Simulation summary

| Formula | Symmetry | experiment | Method | r2SCANh band gap [eV] | Eg,dir − Eg (r2SCANh) [eV] |
|---|---|---|---|---|---|
| K2V3O8 | P4bm | optical gap = 0.5 eV (in the basal plane, ab-plane reflectance with Kramers-Kronig analysis) | r²SCANh | 2.38 | 0.00 |
| Mn6GePo4 | P4/nmm | - | r²SCANh | 0.93 | 0.00 |
| Sr2MgMn2As2O2 | I4/mmm, No. 139 | - | r²SCANh | 1.68 | 0.02 |